Simulation summary

1. beta-Al2Ca3N4, N_i center, in the growth that favours it most: r²SCAN with HSE06 band edges formation energy ΔE_f with the Fermi level at the center of the bandgap 2.75 eV
2. rhombohedral Sr6YRhB6O18 in R-3, N_O center, site 18f at 0.04 0.16 0.39, in the growth that favours it most: r²SCAN with HSE06 band edges formation energy in the +1 charge state with the Fermi level at the valence band maximum 2.44 eV, formation energy in the 0 charge state with the Fermi level at the valence band maximum 3.30 eV, formation energy in the -1 charge state with the Fermi level at the valence band maximum 5.76 eV
3. EuNi2Sb2 in I4/mmm: r2SCAN volume 20.5 Å3/atom
4. monoclinic ULiGeO5 in C2/c: r²SCAN+U principal component of the electric field gradient at the lithium site -0.31 ×10²¹ V/m², Li quadrupolar asymmetry parameter η_Q 0.97, size of the Li NMR quadrupolar coupling C_Q 0.299 MHz, Li NQR frequency ν_NQR (highest line) 0.171 MHz, principal component of the electric field gradient at the germanium site 1.95 ×10²¹ V/m², Ge quadrupolar asymmetry parameter η_Q 0.55
5. tetragonal FeMgY2C in P4/mmm: r2SCAN principal component of the electric field gradient at the iron site -10.0 ×10²¹ V/m², Fe quadrupolar asymmetry parameter η_Q 0.00, principal component of the electric field gradient at the carbon site -2.17 ×10²¹ V/m², C quadrupolar asymmetry parameter η_Q 0.00
6. tetragonal AgNi2Y2 in P4/mbm: r2SCAN interband ε_2 at 0.5 eV 76, interband ε_2 at 0.75 eV 48, interband ε_2 at 1 eV 37, interband ε_2 at 1.25 eV 29, interband ε_2 at 1.5 eV 27, interband ε_2 at 2 eV 19
7. luzonite-type Ga3InN4, Si_Ga center: r²SCAN with HSE06 band edges (remark: further charges may be stable) ε(+/0) − E_v 2.13 eV, E_c − ε(+/0) 0.02 eV
8. orthorhombic InScZnO4 in Imma: r2SCAN electron effective mass m* 0.31 m₀
9. Sc2SbS in R3m: r2SCAN (remark: metallic, and in good metals electrons carry most of the heat) electronic contribution to the thermal conductivity at 300 K (Wiedemann–Franz law) 8.0 W/mK, Pugh's ratio B/G 1.62, longitudinal elastic wave velocity (v_l) 5.57 km/s, transverse wave speed c_T 3.24 km/s, mean acoustic wave velocity 3.60 km/s, Debye temperature 386 K, minimum phonon thermal conductivity 0.87 W/mK
10. monoclinic SiH4 in C2/c, at 2 GPa: r²SCAN+D3(BJ) 50th-percentile optical transition energy 8.886 eV
11. cubic PbTi3 in Pm-3n: r²SCAN+rVV10 net magnetization 0.86 μB per atom
12. monoclinic C16H18Br2Sn in P2_1: r²SCAN+rVV10 principal component of the electric field gradient at the tin site -37.3 ×10²¹ V/m², Sn quadrupolar asymmetry parameter η_Q 0.42
13. (101)-oriented Ruddlesden-Popper Zn2K3F7 surface, terminated by a half layer of F, with ZnF, F and K beneath, from the bulk band edges: r2SCAN surface electron affinity χ 1.66 eV
14. tetragonal Al3AgAs2Se2 in P-4m2: PBEsol, with HSE06's band energies ρ_acoustic/ρ_total for holes, to the nearest 5% 5 %, τ_m (holes) 34 fs, c-axis hole mobility (tetragonal, trigonal or hexagonal crystal) 50 cm2/V·s, μ_p along the axis of maximum hole mobility, from full matrix elements 63 cm2/V·s, magnitude of the Seebeck coefficient at a hole concentration of 10¹⁸ cm⁻³ in that model 460 μV/K, HSE06 valence-band density-of-states mass 0.84 m₀
15. triclinic C16H20CuN4O6 in P-1: r²SCAN+rVV10 average Bader charge of N -1.33 e, average Bader charge of H 0.20 e, average Bader charge of Cu 1.17 e, average Bader charge of C 0.48 e, average Bader charge of O -1.25 e
16. kieserite-type MgSeO4·H2O, at 300 K: r2SCAN upper cut-off frequency enclosing 50% of the integrated spectral thermal conductivity κ(ω) 64 cm-1
17. Sr2CaMgCu4Sb4 in C2/m, +1% biaxial strain in the (001) plane: r2SCAN N(E) within ~0.4 eV of E_F 0.091 states/eV per atom, strain energy 1.579 meV/atom, average in-plane stress (σ_xx + σ_yy)/2 (tensile > 0) 1.053 GPa
18. monoclinic Zr6N5 in C2/m, isolated Mg solute atom: r2SCAN enthalpy of dissolution per Mg atom 1.17 eV, solution energy of Mg referenced to its chemical potential at saturation 1.17 eV, V(cell with one Mg solute) − V(pristine cell) -2.7 Å3
19. monoclinic AlSc2BN4 in Pm, on the lattice of Ga2AlBN4: r2SCAN mean NN distance 1.723 Å, ⟨d_NN⟩ (Sc site, 4-fold coordination) 2.145 Å
20. triclinic Cu3SeI in P1: r²SCAN+rVV10 shifted to the HSE06 gap refractive index at 589 nm for light polarized at 15° to a 2.85, n(589 nm) at 14° from c 2.95, refractive index at 589 nm nearly normal to the ac plane 3.38
21. triclinic Nb3S5 in P1, n-type carriers: HSE06 with spin–orbit coupling thermoelectric power at 600 K and a carrier density of 1e+18 cm⁻³ 15 μV/K, thermoelectric power at 600 K and a carrier density of 1e+19 cm⁻³ 8 μV/K, thermoelectric power at 600 K and a carrier density of 1e+20 cm⁻³ -55 μV/K, thermoelectric power at 600 K and a carrier density of 1e+21 cm⁻³ -52 μV/K
22. CuP2Se in Pbca: r²SCAN+rVV10 shifted to the HSE06 gap refractive index n (λ → ∞) 3.36, electronic dielectric constant 11.3, 589 nm refractive index 4.28, long-wavelength birefringence 0.295, optical birefringence at 589 nm 1.017, E_onset (direct absorption, α = 1/μm) 1.68 eV
23. orthorhombic K3O4Cl in Immm: r2SCAN distance to the convex hull 39 meV/atom, cohesive energy 3.13 eV atom⁻¹, calculated density 2.13 g/cc
24. Co13Ir2 in P-1: r2SCAN (ρλ)_max (worst transport axis) 9.33 ×10⁻¹⁶ Ω m², spin polarization P of the electric current 25 %
25. tetragonal Zn4Pd8Sr in I4/mmm: r2SCAN volume 15.8 Å3/atom
26. layered LiCoO2 in R-3m: r2SCAN isotropic modulus of rigidity 104 GPa, E_iso 259 GPa, polycrystalline Poisson's ratio ν 0.243, C11 405 GPa, C12 112 GPa, C13 72.4 GPa; vs experiment: shear modulus = 80 GPa (pulse-echo ultrasound), Young's modulus = 198 GPa (pulse-echo ultrasound), Poisson's ratio = 0.24 (pulse-echo ultrasound)
27. orthorhombic FeNbB3 in Cmcm: r2SCAN bulk modulus K 254 GPa
28. Y3Zn2In4 in C2/m: r2SCAN volume 23.4 Å3/atom
29. orthorhombic AlGa2In3As6 in Pmm2, neutral Vac_As center (site 2 of 4), 24-atom cell: r2SCAN mean outward relaxation of the nearest neighbours around the defect -0.103 Å, maximum change in position of a host atom 0.544 Å
30. BaSr3Sn2 in Pmc21: r2SCAN wavenumber of the most intense infrared band 122 cm-1, infrared intensity I_IR of the strongest IR-active phonon 162 km/mol, total infrared intensity 1269 km/mol, maximum polar-mode LO frequency ω_LO 144 cm-1
31. monoclinic Mo5W2Nb5 in C2/m: r2SCAN ε_1 at 633 nm -3.0, imaginary part of the dielectric function at 633 nm 26
32. monoclinic Zn7Pt4Sr3 in C2/m: r2SCAN (remark: metallic, and in good metals electrons carry most of the heat) Pugh's ratio B/G 2.90, longitudinal elastic wave velocity (v_l) 3.37 km/s, transverse wave speed c_T 1.64 km/s, mean acoustic wave velocity 1.84 km/s, Debye temperature 203 K, minimum phonon thermal conductivity 0.51 W/mK